First-principles data

r2SCAN predicts that Ti2CoP in P21/m has a states at the Fermi level per eV per atom of its element (Ti 3d) of 0.85, a states at the Fermi level per eV per atom of its element (Co 3d) of 0.67 and a states at the Fermi level per eV per atom of its element (P 3p) of 0.14.
PBEsol+D3(BJ) predicts that BeZnI3Br in P1 (remark: doubtful: it includes the strain energy of another functional's geometry) has a formation energy of -0.92 eV/atom.
r2SCAN gives Tm2CoSi2 in C2/m a density of 8.39 g/cm³, an energy above competing phases of 2 meV/atom and a states at Fermi level of 0.48 per eV per atom.
r²SCAN+U predicts that NaMn3(CO3)4 in C2 has a density of 3.32 g/cm³, an energy above competing phases of 18 meV/atom and a states at Fermi level of 0.22 per eV per atom.
r2SCAN gives ordered LaIn0.5Al1.5 in Fmmm an electrons per atom (filled shells, In 5p) of 2.3, a band centre from the Fermi level (filled shells, In 5p) of -1.95 eV, an electrons per atom (filled shells, Al 3p) of 2.2 and a band centre from the Fermi level (filled shells, Al 3p) of -1.97 eV.
PBEsol gives the (110) surface of Fr2Se3 in Cmc21 (19.5 Å film) a surface energy of 0.14 J/m2.
r2SCAN gives Mg2ZrZn3 in P4/mmm a field gradient Vzz (Mg) of -0.20 ×10²¹ V/m², a field gradient's asymmetry (Mg) of 0.00, a quadrupole coupling size (Mg) of 0.949 MHz, a highest NQR line (Mg) of 0.285 MHz, a field gradient Vzz (Zr) of 3.63 ×10²¹ V/m² and a field gradient's asymmetry (Zr) of 0.00.
r²SCAN+U+rVV10 gives Sr2CrO3Br in P4/nmm (temperature: 600 K) a lattice thermal conductivity of 2.2 W/(m K), an isotopically pure lattice thermal conductivity of 2.2 W/(m K), a lattice thermal conductivity in 100 nm grains of 1.8 W/(m K), a lattice thermal diffusivity of 0.91 mm²/s, an isochoric heat capacity of 2.41 MJ/(m³ K) and a heat capacity weighted anharmonic linewidth percent of frequency of 5.0.
r2SCAN gives Sc2(SeO3)2(SeO4) in P21/c a bulk modulus of 52 GPa.
As measured, TiAg (P4/mmm) has a volume of 17.17 Å³/atom (diffraction). EAM (force field) gives TiAg in R-3m a volume of 17.7 Å³/atom.
r²SCAN+rVV10 shifted to the HSE06 gap predicts that ordered K1.5Na0.5NpSe3 in C2/m has a refractive index at long wavelengths of 2.25, an electronic permittivity of 5.06, a refractive index at 589 nm of 2.43, a birefringence at long wavelengths of 0.161, a birefringence at 589 nm of 0.268 and an onset of direct absorption at 1 per μm of 2.46 eV.
HSE06 gives Ba2SrO3 in Cmcm (at 6 GPa) a theoretical smallest direct gap of 4.057 eV.